crystal	symmetry	system	measured	method	remark	result
RbBaSb	P63/mmc	-	-	r²SCAN	-	magnetic moment 0.00 Bohr magnetons per atom
FeIr3	I4/mmm	-	-	r²SCAN	-	mean atoms-in-molecules (AIM) basin volume for Fe 9.1 Å³; mean atoms-in-molecules (AIM) basin volume for Ir 15.4 Å³
Ag2CdSiTe2Se2	Fmm2	electrons	-	r2SCAN+SOC	The undoped crystal's own electrons and holes change the coefficient by 10 μV/K or more up to 10¹⁸ per cm³ at 600 K and up to 10¹⁸ at 900 K, and the second set's often at heavier doping and lower temperature too. Those values hang on the gap, and on giving electrons and holes the same relaxation time. r2SCAN usually makes a gap too narrow. HSE06 gives these bands a gap of 0.91 eV	maximum S²σ/τ at 300 K 2.1 ×10¹⁰ W/(m K² s); maximum S²σ/τ at 600 K 7.9 ×10¹⁰ W/(m K² s); maximum S²σ/τ at 900 K 17 ×10¹⁰ W/(m K² s)
Ca2Co3Ir2B4	Fmmm	-	-	r²SCAN	-	closest Co–B contact distance 2.01 Å; closest Ir–B contact distance 2.17 Å; closest Ca–B contact distance 2.78 Å
MgTeO4	P2/c	Cl on O's site, site 4g at 0.24 0.12 0.59, in equilibrium with the phases into which the crystal would decompose	-	r2SCAN with HSE06 band edges	further charges may be stable	E_form at the VBM (q = +1) 0.71 eV; E_form at the VBM (q = -1) 7.58 eV
CaNiCu4	P-6m2	-	-	SevenNet-0 (machine-learned potential)	without LO-TO splitting	ω_max(Γ) 270 cm^-1
Mg3Cr2Si3O12 garnet	-	for T = 300 K	-	r2SCAN+U	-	3rd-order/2nd-order force ratio in percent for thermal displacements with classical statistics 13; four-phonon scattering as a percentage of all scattering of heat-carrying phonons 10; percentage of κ_lat carried by phonon coherences 60
VB (010) [Cmcm]/Y6WO12 (11-20) [R-3] stack	-	-	-	r2SCAN+rVV10	-	d_min (film–substrate) 1.80 Å; interfacial dipole 3.13 eV
KNa2O(OH)	I4mm	vacant Na site, at the chemical potential limit most favorable to the defect	-	r2SCAN with HSE06 band edges	further charges may be stable	E_form at the VBM (q = 0) 0.41 eV; E_form at the VBM (q = -1) 1.86 eV
Zr4N5	I4/m	-	-	r²SCAN	-	single-crystal elastic constant C11 365 GPa; single-crystal elastic constant C12 65.6 GPa; single-crystal elastic constant C13 163 GPa; single-crystal elastic constant C33 421 GPa; single-crystal elastic constant C44 129 GPa; single-crystal elastic constant C66 146 GPa
SrCrO4	P21/c	-	volume = 14.26 Å³/atom (diffraction)	r²SCAN	-	average volume per atom 14.3 Å3/atom
HfMoSi2C4	P3m1	-	-	HSE	-	B0 201 GPa